{"compound": "Pd3Ag", "space_group": "Cmmm", "method": "BEEF-vdW", "volume [Å³/atom]": 16}
{"compound": "Si₄CGe₃", "space_group": "Cm, #8", "method": "DFT (PBEsol)", "volume [Å³/atom]": 18}
{"compound": "ZnInPTe", "space_group": "R3m, #160", "method": "r2SCAN+SOC", "volume [Å³/atom]": 27}
{"compound": "CuAgGa₂Br₈", "space_group": "C2, #5", "method": "DFT (PBEsol)", "volume [Å³/atom]": 31}
{"compound": "TiCrPd₆", "space_group": "P4/mmm, #123", "method": "r2SCAN meta-GGA", "volume [Å³/atom]": 15}
{"compound": "Ge₆PbTe₈", "space_group": "R-3, #148", "method": "rev-vdW-DF2", "volume [Å³/atom]": 31}
{"compound": "InGa₂AlAs₄", "space_group": "R3m, #160", "method": "vdW-DF", "volume [Å³/atom]": 27}
{"compound": "Sr4Rh", "space_group": "Fdd2", "method": "r2SCAN meta-GGA", "volume [Å³/atom]": 45}
{"compound": "La₂TcN₃", "space_group": "Immm, #71", "method": "r2SCAN meta-GGA", "volume [Å³/atom]": 16}
{"compound": "CsSbO₃", "space_group": "R-3, #148", "method": "r2SCAN meta-GGA", "volume [Å³/atom]": 20}
{"compound": "Sr₂HfNiO₆", "space_group": "P4/mmm, #123", "method": "r2SCAN meta-GGA", "volume [Å³/atom]": 13}
{"compound": "Mn₂P", "space_group": "P4/nmm, #129", "method": "DFT (PBEsol)", "remark": "not the ground state", "volume [Å³/atom]": 11, "experiment": "Mn2P (P-62m): volume 12.26 Å³/atom (diffraction)"}
{"compound": "Pd₅SnTe", "space_group": "P4/mmm, #123", "method": "r2SCAN meta-GGA", "volume [Å³/atom]": 18}
{"compound": "HfSnS₃", "space_group": "Pnma, #62", "method": "r2SCAN+rVV10", "volume [Å³/atom]": 24, "experiment": "volume 23.42 Å³/atom (diffraction)"}
{"compound": "AlMo₃O₆", "space_group": "P-1, #2", "method": "r2SCAN meta-GGA", "volume [Å³/atom]": 10}
{"compound": "Sb2Se2Te", "space_group": "R3m", "system": "-3% uniaxial strain along [0001]", "method": "optB86b-vdW", "volume [Å³/atom]": 28, "experiment": "unstrained Sb2Se2Te (R3m): volume 28.79 Å³/atom (diffraction)"}